Simulation summary

DFT-r2SCAN gives stannite CZGeS (remark: signs depend on the cell's orientation) a Pockels tensor component r41 of 3.41 pm/V and a Pockels tensor component r63 of 3.01 pm/V.

DFT-HSE06 predicts that AgAlS2 [P3m1] (-0.5% uniaxial strain along [11-20]) has a lattice parameter along the a axis of 3.517 Å, a unit-cell edge length c of 6.859 Å, a ρ of 4.511 g/cm³, a mean nearest-neighbour (NN) spacing of 2.408 Å, a shortest S–neighbor distance in the first coordination shell of 2.372 Å and a distance from S to its farthest first-shell neighbor of 2.720 Å. In experiments on unstrained AgAlS2 (chalcopyrite, I-42d), the density is 3.94 g/cm³. In experiments on unstrained AgAlS2 (P3m1), a = 3.5, c = 6.84 Å (diffraction).

HSE06 with spin–orbit coupling gives positive charge carriers (holes) in triclinic YCuW2O8 [P-1, No. 2] a maximum power factor divided by relaxation time at 300 K of 7.3 ×10¹⁰ W/(m K² s), a maximum power factor divided by relaxation time at 600 K of 13 ×10¹⁰ W/(m K² s) and a maximum power factor divided by relaxation time at 900 K of 13 ×10¹⁰ W/(m K² s).

DFT-r2SCAN gives Eu3ZnNb2O9 [P-3m1] an ab-plane hole mass of 42 m₀.

DFT-r2SCAN predicts that orthorhombic Zr3AlN [Cmcm, No. 63] has a B_0 of 146 GPa.

DFT-r2SCAN gives Rb3TlO3 [P21/c] a calculated lowest direct energy gap with spin–orbit effects of 1.95 eV.

DFT-PBEsol predicts that the (001) face of orthorhombic CrCo2 [Cmcm, No. 63] (d_slab = 7.8 Å) (remark: doubtful) has a surface energy γ of 3.12 J m-2.

DFT-r2SCAN gives Y2TaPd9 [P4/mmm] a B_0 of 160 GPa.